First-principles data

Within r²SCANh, TiIrZnAl (space group F-43m) is found to have a computed direct gap Eg^dir of 1.52 eV and a ρ of 9.71 g/cm^3.
Within HSE06, ordered Hg₀.₅Cd₀.₅O (space group C2/m) is found to have a computed direct gap Eg^dir of 1.99 eV.
As2O5 (space group P212121) was studied in HSE06, where its computed direct gap Eg^dir equals 3.94 eV.
LiCu2I3 (space group Imm2) was studied in HSE06, where its computed direct gap Eg^dir equals 3.31 eV.
Within PBE, Cu₂B₂S₃ (space group C2/m) is found to have a computed direct gap Eg^dir of 1.36 eV.
Ti₂O₃(OH)₂·2H₂O (space group Fmm2) was studied in HSE06, where its computed direct gap Eg^dir equals 4.81 eV.
BeSrRb₂I₆ (space group Pnma) was studied in HSE06, where its computed direct gap Eg^dir equals 4.77 eV.
Mg₄As₂Te (space group R3̄m) was studied in r²SCAN+rVV10, where its computed direct gap Eg^dir equals 2.01 eV.
Cs2GaH4I (space group I-42m) was studied in HSE06, where its computed direct gap Eg^dir equals 5.16 eV.
Within HSE06, VRbO₂F₂ (space group Amm2) is found to have a computed direct gap Eg^dir of 4.50 eV.
KRbO (space group P6̄2m) was studied in HSE06, where its computed direct gap Eg^dir equals 3.43 eV.
Within r²SCANh, ZnCuLiS₂ (space group P3m1) is found to have a computed direct gap Eg^dir of 1.66 eV, a ρ of 4.01 g/cm^3 and an E_compound − E_competing phases of 53 meV atom⁻¹.
Bi2MgTe4 (space group R-3m) was studied in HSE06, where its computed direct gap Eg^dir equals 1.02 eV.
TlBiF4 (space group R-3m) was studied in r²SCAN, where its computed direct gap Eg^dir equals 4.41 eV.
Within r²SCAN, NbAg₃Te₄ (space group P4̄3m) is found to have a computed direct gap Eg^dir of 1.58 eV.
Within HSE06, BeTl₃F₅ (space group Fm3̄m) is found to have a computed direct gap Eg^dir of 4.59 eV.
B1 CsI was studied in r²SCAN, where its computed direct gap Eg^dir equals 4.48 eV. As measured, CsI (Pm-3m) has a band gap of 6.2 eV.
HfGeTe₂Se (space group C2/m) was studied in r²SCAN+rVV10, where its computed direct gap Eg^dir equals 0.66 eV.
Within r²SCAN, Sn₂PtRuTa₂ (space group P4̄m2) is found to have a computed direct gap Eg^dir of 1.22 eV.
NaAgBi2S4 (space group P2/m) was studied in HSE06, where its computed direct gap Eg^dir equals 2.02 eV.
Within HSE06, RbAgC₃N₃ (space group C222) is found to have a computed direct gap Eg^dir of 3.04 eV.
Within HSE06, PbBaP₂S₆ (space group P2₁) is found to have a computed direct gap Eg^dir of 3.61 eV.
Within r²SCAN, Ga₂CaGeO₆ (space group P2₁/c) is found to have a computed direct gap Eg^dir of 3.40 eV.
Within HSE06, NbTlO₄ (space group P2/c) is found to have a computed direct gap Eg^dir of 3.68 eV.